{"compound": "PuPb2NaBr8", "space_group": "P-1", "method": "r²SCAN+rVV10", "abs(m_spin) on Pu (SOC) [μ_B]": 4.63, "total spin mag. moment incl. SO coupling [μB per formula unit]": 4.85}
{"compound": "Mn2Li14S9", "space_group": "P-3", "method": "r²SCAN", "spacing between the uppermost valence band and the next one of like spin [eV]": 0.02}
{"compound": "BaRh2P4O14", "space_group": "P-1", "system": "(01-1) face, top layer O (out of RhO), then Rh (out of RhO) and O, from the bulk band edges", "method": "HSE", "valence band maximum below the vacuum level [eV]": 7.36}
{"compound": "Ta3NbV4O20", "space_group": "Pm", "method": "r²SCAN+rVV10", "theoretical electronic band gap [eV]": 2.49}
{"compound": "Ta2O5", "space_group": "C2/m", "system": "-2.25% biaxial strain in the (010) plane", "method": "r²SCAN", "electron effective mass [mₑ]": 0.70}
{"compound": "Pd14VTi", "space_group": "P4/mmm", "method": "r²SCAN", "intraband plasma frequency [eV]": 4.01, "r.m.s. Fermi speed [×10⁵ m/s]": 2.99, "ρλ [×10⁻¹⁶ Ω m²]": 10.8, "lowest plasma frequency ω_p [eV]": 3.42, "Drude plasma energy (maximum over directions) [eV]": 4.28, "ρλ product along the best axis [×10⁻¹⁶ Ω m²]": 9.65}
{"compound": "MgSiAs2", "space_group": "Pna21", "method": "r²SCANh", "atomic volume [Å³/atom]": 23.4}
{"compound": "ScAl3C3", "space_group": "P63/mmc", "system": "C vacancy, site 4f at 1/3 2/3 0.09", "method": "r²SCAN with HSE06 band edges", "remark": "further charges may be stable", "(2+/+) charge transition level above the VBM [eV]": 0.74, "(2+/+) charge transition level below the CBM [eV]": 0.01, "(+/0) charge transition level above the VBM [eV]": 0.74, "(+/0) charge transition level below the CBM [eV]": 0.00}
{"compound": "CaMg2Rh", "space_group": "Pnma", "system": "(100) surface, ending in 2 Mg over Rh", "method": "r²SCAN", "work function Φ [eV]": 3.49}
{"compound": "Sc3AlN4", "space_group": "I4/mmm", "system": "at 5 GPa", "method": "HSE12s", "theoretical E_g (direct) [eV]": 1.538}
{"compound": "GaZnTa", "space_group": "Amm2", "method": "r²SCAN", "interband contribution to ε_2 at 3 eV": 16, "interband contribution to ε_2 at 5 eV": 14}
{"compound": "CrMnCa2O6", "space_group": "P-1", "system": "neutral V_Cr center, site 1h at 0.5 0.5 0.5, Cr-rich", "method": "r²SCAN+U", "change in net magnetic moment [μ_B]": -6}
{"compound": "V4SiC2P", "space_group": "P-6m2", "method": "r²SCAN", "spectral width of the hyperbolic regime [eV]": 0.00, "avg. Im ε_inter for λ from 800 to 2500 nm": 30}
{"compound": "GaSr2BaO4F", "space_group": "I4/mcm", "system": "V_F center", "method": "HSE", "(+/0) charge transition level above the VBM [eV]": 3.64, "(+/0) charge transition level below the CBM [eV]": 2.09, "(0/-) charge transition level above the VBM [eV]": 5.01, "(0/-) charge transition level below the CBM [eV]": 0.73}
{"compound": "SrSc2(SeO3)4", "space_group": "P-1", "system": "N on O's site, site 2i at 0.28 0.02 0.68, in the growth that favours it most", "method": "r²SCAN with HSE06 band edges", "E_f(q = +3, E_F = E_VBM) [eV]": -0.10, "E_f(q = +2, E_F = E_VBM) [eV]": 1.17, "E_f(q = 0, E_F = E_VBM) [eV]": 4.48, "E_f(q = -1, E_F = E_VBM) [eV]": 6.30}
{"compound": "MgRbBrCl2", "space_group": "P4/mmm", "method": "r²SCAN+rVV10", "principal EFG component V_zz at the Rb site [×10²¹ V/m²]": 0.94, "asymmetry parameter of the electric field gradient at Rb": 0.00, "unsigned quadrupole coupling constant (QCC) of Rb [MHz]": 3.04, "highest NQR transition frequency for Rb [MHz]": 1.52, "principal EFG component V_zz at the Mg site [×10²¹ V/m²]": 0.51, "asymmetry parameter of the electric field gradient at Mg": 0.00}
{"compound": "Zn2(O2)F4", "space_group": "C2/m", "method": "r²SCAN+rVV10", "B_0 [GPa]": 34}
{"compound": "K2BaO2", "space_group": "P-3m1", "method": "r²SCAN+rVV10", "convex hull distance ΔE_hull [meV atom⁻¹]": 40, "crystal binding energy relative to isolated atoms [eV atom⁻¹]": 3.77, "density [g/cm^3]": 3.96}
{"compound": "Zr3VN", "space_group": "C2/m", "method": "mBEEF", "average DOS within approximately ±0.2 eV of the Fermi level [states/eV per atom]": 0.782}
{"compound": "PtLa6Se2S3", "space_group": "C2/m", "method": "r²SCAN+rVV10", "real dielectric function ε_1(633 nm)": -1.7, "ε″(633 nm)": 3.3}
{"compound": "GaNi2Y2", "space_group": "Immm", "method": "r²SCAN", "Fermi-level density of states [per eV per atom]": 0.57}
{"compound": "Sn2RuY5", "space_group": "Pnma", "method": "r²SCAN", "E_f [eV atom⁻¹]": -0.69}
{"compound": "Rh2Ta", "space_group": "Pnma", "method": "r²SCAN", "mean Bader effective charge Q_B of Ta [e]": 1.55, "mean Bader effective charge Q_B of Rh [e]": -0.78}
{"compound": "RbCsGeBr4", "space_group": "I4mm", "method": "r²SCAN+rVV10", "convex hull distance ΔE_hull [meV atom⁻¹]": 25, "crystal binding energy relative to isolated atoms [eV atom⁻¹]": 3.08, "density [g/cm^3]": 3.93}
{"compound": "Ge3MoO6", "space_group": "Ia-3", "method": "r²SCAN+U", "maximum local moment m_max [μ_B]": 1.84, "saturation magnetization [T]": 0.00, "energy by which FM order is favored over the best competing order [meV per magnetic atom]": -4}
{"compound": "ZnMgSbN3", "space_group": "Cm", "system": "2 + 2 superlattice", "method": "PBE0", "theoretical electronic band gap [eV]": 2.70}
{"compound": "Ta2Pd8Ga", "space_group": "Immm", "method": "r²SCAN", "mean Bader effective charge Q_B of Ta [e]": 1.61, "mean Bader effective charge Q_B of Pd [e]": -0.48, "mean Bader effective charge Q_B of Ga [e]": 0.63}
{"compound": "Al2CoHf6", "space_group": "P-62m", "method": "r²SCAN", "atomic volume [Å³/atom]": 19.4}
{"compound": "PaSr2Tl3Se6", "space_group": "C2/m", "method": "HSE", "theoretical electronic band gap [eV]": 2.17}
{"compound": "ZrMgSb2", "space_group": "Imm2", "method": "r²SCAN+rVV10", "reflectance at a wavelength of 450 nm [%]": 46, "reflectance at a wavelength of 550 nm [%]": 49, "reflectance at a wavelength of 633 nm [%]": 47, "reflectance at a wavelength of 650 nm [%]": 47}
{"compound": "CrF2", "space_group": "P21/c", "method": "HSE", "E_f [eV atom⁻¹]": -2.80, "measured": "formation enthalpy = -181 kcal/mol (single crystal, 298 K)"}
{"compound": "La2MoO6", "space_group": "R-3", "method": "HSE", "theoretical electronic band gap [eV]": 3.86, "measured": "La2MoO6 (I-42m): band gap = 3.65 eV (powder, absorption edge from reflection spectrum)"}